Computed values

## RbSmHgTe$_{3}$ in Cmcm, no. 63
r²SCAN+rVV10 shifted to the HSE06 gap results
n$_{a}$(589 nm): 3.29
refractive index for 589 nm light polarised parallel to the b-axis: 2.97
refractive index for 589 nm light polarised parallel to the c-axis: 3.30

## Au$_{2}$In$_{2}$Sb in P$\bar{3}$m1, no. 164, -2% (0001) biaxial strain
vdW-DF3-opt1 results
computed bandgap: 0.00 eV

## cubic AlAs (110) on a cubic SiGe (110) substrate
DFT-HSE06 results
remark: not checked against measurements
hole barrier from the film into the substrate: -0.89 eV
electron barrier from the substrate into the film: 0.06 eV

## Ti$_{5}$Fe$_{4}$Cu in P4/mmm, no. 123
DFT-r2SCAN results
per-atom electron population of the occupied Ti(3d) states: 2.9
barycentre of the filled part of the Ti 3d band referenced to the Fermi energy: -2.10 eV
per-atom electron population of the occupied Fe(3d) states: 6.9
barycentre of the filled part of the Fe 3d band referenced to the Fermi energy: -1.91 eV
per-atom electron population of the occupied Cu(3d) states: 9.6
barycentre of the filled part of the Cu 3d band referenced to the Fermi energy: -3.53 eV

## Ag$_{3}$Cu$_{2}$ in I4/mmm, no. 139
r²SCAN+D4 results
cell volume per atom: 14.7 Å³ per atom

## Tm$_{2}$In in P6$_{3}$/mmc, no. 194, at 3 GPa
DFT-PBEsol results
remark: doubtful
magnetization M: 0.93 μ_B/atom

## ScPdZn$_{4}$ in F$\bar{4}$3m, no. 216
DFT-r2SCAN results
reflectance dip wavelength: 500 nm
reflectance at the dip minimum: 41 %

## La$_{2}$Pd$_{6}$Au in P$\bar{3}$m1, no. 164
DFT-r2SCAN results
maximum ρλ over the transport axes: 47.9 ×10⁻¹⁶ Ω m²

## MgCd$_{3}$SSe$_{3}$ in P3m1, no. 156, -4.5% (0001) biaxial strain
vdW-DF3-opt1 results
computed bandgap: 0.68 eV

## Ba$_{2}$CuAl in R3m, no. 160
r²SCAN+rVV10 results
local magnetic moment on Al: 0.04 μB

## CoIr in Pmmn, no. 59
DFT-r2SCAN results
magnetization M: 0.00 μ_B/atom

## GaAlO$_{3}$ in R32, no. 155
DFT-r2SCAN results
pressure derivative of the highest mode frequency: 4.2 cm-1/GPa
mode Grüneisen parameter γ of the highest optical phonon: 1.42
smallest Gruneisen parameter of phonon modes at 50 cm-1 and above: 0.86
elastic bulk modulus: 246 GPa

## ordered Ga$_{0.75}$Al$_{0.25}$N in R3m, no. 160, [11$\bar{2}$0] axis strained uniaxially by +0.8%
DFT-HSE06 results
computed minimum vertical band gap: 3.395 eV
E$_{strained}$ − E$_{unstrained}$: 0.674 meV/atom
uniaxial stress (tension positive): 2.419 GPa
experiment: Ga0.75Al0.25N (alloy, P63mc): band gap 3.95 eV (film, 106 nm, 300 K, spectroscopic ellipsometry)

## MnTaS$_{4}$ in Pmn2$_{1}$, no. 31
r²SCAN+rVV10 results
elastic constant C$_{44}$: 7.2 GPa
elastic constant C$_{55}$: 10.0 GPa
elastic constant C$_{66}$: 59.7 GPa

## Ba$_{3}$Si$_{2}$B$_{6}$O$_{16}$ in P$\bar{1}$, no. 2, electron transport
HSE06 + SOC results
thermoelectric power (TEP) at 600 K with doping of 1e+18 per cubic centimetre: -516 uV/K
thermoelectric power (TEP) at 600 K with doping of 1e+19 per cubic centimetre: -320 uV/K
thermoelectric power (TEP) at 600 K with doping of 1e+20 per cubic centimetre: -141 uV/K
thermoelectric power (TEP) at 600 K with doping of 1e+21 per cubic centimetre: -41 uV/K

## MnIr4Ga3 in I4/mmm
DFT-r2SCAN results
magnetization M: 0.57 μ_B/atom